Simulation summary

Compound, Space group, System, Theory, Remark, Result, observed
Hg7MoAs7P6, #146, -, r2SCAN, -, formation energy 0.1 eV/atom, -
Ti2AlC MAX phase, P63/mmc, -, r2SCAN, "metallic, and in good metals electrons carry most of the heat", electronic thermal conductivity by Wiedemann Franz at 300 K 65 W/(m K); bulk over shear modulus 1.19; longitudinal sound speed 8.78 km/s; transverse sound speed 5.53 km/s; mean sound speed 6.09 km/s; Debye temperature 754 K; minimum lattice thermal conductivity 1.9 W/(m K), "longitudinal speed of sound 8.59 km/s (polycrystal, resonant ultrasound spectroscopy), transverse speed of sound 5.423 km/s (polycrystal, resonant ultrasound spectroscopy), Debye temperature 746 K (211 MAX phase, calorimetric)"
Bi3AuZr5, #193, -, r2SCAN, -, volume 23 Å³/atom, -
Cr6YS8, #148, -, r2SCAN, -, elastic constant (C11) 101 GPa; elastic constant (C12) 34.3 GPa; elastic constant (C13) 50.2 GPa; elastic constant (C33) 174 GPa; elastic constant (C44) 42.0 GPa; elastic constant (C14) 15.6 GPa, -
Cu2Sb-type AlMnGe, -, -, PBEsol, -, resistivity at 300 K (a) 39 μΩ cm; resistivity at 300 K (c) 53 μΩ cm, "resistivity 148 μΩ cm (in the basal plane, 300 K, four-probe)"
Pd12HfMg3, #123, -, r2SCAN, -, states at the Fermi level per eV per atom of its element (Hf 5d) 0.52; states at the Fermi level per eV per atom of its element (Pd 4d) 0.80, -
Rh2LaP2, #129, "(100) slab, Rh2LaP2 termination above Rh2LaP2", r2SCAN, -, outer atoms move out from slab middle (La) 0.00 Å, -
Cu5Ag, #123, "+1.5% uniaxial strain along [110], other dimensions held", PBEsol, -, lowest optical phonon at the zone centre (negative if imaginary) 78.28 cm⁻¹, -